DFT results

| Crystal | Space group | Case | Functional | Remark | Result | measured |
|---|---|---|---|---|---|---|
| V2RuPd6 | C2/m | - | r2SCAN | - | site moments (V) 1.53 μB; site moments (Ru) -1.02 μB | - |
| ScHf₂Sn | Cmcm, #63 | - | r2SCAN | - | magnetic moment 0.00 μB per atom | - |
| SnSi₉ | Imm2, #44 | - | PBEsol | - | formation energy 0.05 eV per atom | - |
| K₂Mo₃As₃ | P6̄m2, #187 | - | r2SCAN+rVV10 | metallic, and in good metals electrons carry most of the heat | bulk over shear modulus 1.64; longitudinal sound speed 3.97 km/s; transverse sound speed 2.30 km/s; mean sound speed 2.55 km/s; Debye temperature 262 K; minimum lattice thermal conductivity 0.57 W/(m K) | - |
| Ca₂Mg₃H₂Si₂O₈ | P2₁/c, #14 | - | r2SCAN | - | volume 11.8 Å³ per atom | - |
| ScMg₄Cu₅ | P4/mmm, #123 | - | r2SCAN | - | states at the Fermi level 0.37 per eV per atom | - |
| VCrB₂ | Amm2, #38 | periodic 3/3 multilayer | r2SCAN | - | volume 8.6 Å³ per atom | - |
| PbTi₃O₇ | P2₁/m, #11 | - | r2SCAN | - | mean electronic permittivity 5.90; mean static permittivity 43.3; mean polar phonon 77 meV; mean phonon 45 meV | - |
| cobalt ditelluride | P3̄m1, #164 | - | r2SCAN+rVV10 | - | calculated band gap 0.00 eV | CoTe2 (Pnnm): band gap = 0 eV (a metal, no gap) |
| wurtz-stannite Ag₂CdGeS₄ | - | - | DD-RSH-CAM with spin-orbit coupling | - | calculated excess of the least direct gap over the band gap by DD-RSH-CAM 0.00 eV | - |
| La₃Zn₂Ga | Cmmm, #65 | - | HSE06 | - | volume 27.1 Å³ per atom | - |
| C₁₀H₇N₅O₂ | Cc, #9 | - | HSE06 | - | calculated band gap 2.38 eV | - |
| In2TeSe2 | C2/m | electrons | HSE06 with spin–orbit coupling | - | Seebeck coefficient at 600 K (doping 1e+18 per cm³) -521 μV/K; Seebeck coefficient at 600 K (doping 1e+19 per cm³) -331 μV/K; Seebeck coefficient at 600 K (doping 1e+20 per cm³) -178 μV/K; Seebeck coefficient at 600 K (doping 1e+21 per cm³) -70 μV/K | - |
| fluorite americium(IV) oxide | - | - | r2SCAN | - | electrons per atom (filled shells, Am 6d) 1.2; band centre from the Fermi level (filled shells, Am 6d) -4.28 eV; electrons per atom (filled shells, Am 5f) 5.9; band centre from the Fermi level (filled shells, Am 5f) -1.43 eV; electrons per atom (filled shells, O 2p) 4.6; band centre from the Fermi level (filled shells, O 2p) -3.43 eV | - |
| NaSb₃F₁₀ | P6₃, #173 | - | r2SCAN with spin–orbit coupling | - | r2SCAN gap with the coupling 5.43 eV | band gap = 5.0 eV |
| TlCuThSe3 | Cmcm | Th on Cu's site, in the growth that favours it most | r2SCAN+rVV10 with HSE06 band edges | - | formation energy with Fermi level in mid gap 3.97 eV | - |